Calculated properties

Task: estimate the r²SCAN+rVV10 result for La4SiTe2Se (P2/m).
Answer: elastic tensor component C46 22.5 GPa

Task: estimate the HSE06 + SOC result for electrons in double perovskite lanthanum magnesium titanate.
Answer: peak relaxation-time-normalized power factor at 300 K 13 ×10¹⁰ W/(m K² s), peak relaxation-time-normalized power factor at 600 K 21 ×10¹⁰ W/(m K² s) and peak relaxation-time-normalized power factor at 900 K 22 ×10¹⁰ W/(m K² s)

Q: What does HSE give for a F-on-S substitution in GeSeS (P2_1/c)?
A: The charge-state transition level (0/+1) referenced to the VBM is 1.55 eV, the charge-state transition level (0/+1) under the CBM is 1.06 eV, the charge-state transition level (−1/0) referenced to the VBM is 1.77 eV and the charge-state transition level (−1/0) under the CBM is 0.84 eV.

Q: What does r²SCAN give for Ca2AuZn2P3 (P6_3/mmc)?
A: The volume is 20 Å³/atom.

Q: What does r²SCAN+U give for ScCrO3 (scandium chromite) (Pnma)?
A: The average second-order on-site IFC of Sc atoms is 220 N/m, the average second-order on-site IFC of Cr atoms is 395 N/m and the average second-order on-site IFC of O atoms is 224 N/m.

Q: What does r²SCAN+rVV10 shifted to the HSE06 gap give for C14H18Br2N2Pd (P-1)?
A: The principal refractive index at 589 nm (22° from a) is 1.78, the refractive index at 589 nm for light polarized at 47° to b is 1.87 and the refractive index at 589 nm for light polarized at 45° to b is 1.93.

Task: estimate the HSE06+BSE result for antiperovskite Li3SeH ((111)-plane biaxial strain: -0.5%).
Answer: binding energy of the lowest Q = 0 exciton 0.374 eV, lowest optically allowed excitonic transition energy 4.715 eV and refractive index at 589 nm including excitonic effects 2.610

When NbIr3 (Pm-3m) is measured, the volume is 14.75 Å³/atom (diffraction).
Task: estimate the LDA result for NbIr3 (Pm-3m).
Answer: volume 14 Å³/atom

Q: What does HSE06+D3(BJ) give for a sheet of Zr3VS8 (R-3m) (thickness of 2 layers) (remark: doubtful)?
A: The surface electron affinity χ is 5.8 eV.

Task: estimate the PET-OMat-S (machine-learned potential) result for TaCoCu4 (F-43m).
Answer: isotropic shear modulus μ (Hill approximation) 71.27 GPa, Young's modulus (Voigt–Reuss–Hill average) 188.8 GPa, elastic constant C11 286.2 GPa, elastic constant C12 125.3 GPa, elastic constant C44 65.73 GPa and Poisson's ratio from the Hill-averaged bulk and shear moduli 0.324

Experimentally, Na2CO3 (C2/m) has a thermal conductivity of 2 W/(m K) and a thermal conductivity of 1.254 W/(m K) (solid).
Q: What does r²SCAN give for Na2CO3 (P63/mcm)?
A: The isotropic average of the lattice thermal conductivity tensor at 300 K is 4.518 W/mK, the κph(300 K) perpendicular to the c axis is 3.853 W/mK, the phonon thermal conductivity along the c-axis at 300 K is 5.848 W/mK and the mean phonon thermal conductivity κph at 300 K, excluding phonon-isotope scattering is 4.581 W/mK.

Q: What does r²SCAN give for the (11-22) surface of CaAgTl (P-6m2)?
A: The surface energy γ is 0.7 J/m^2.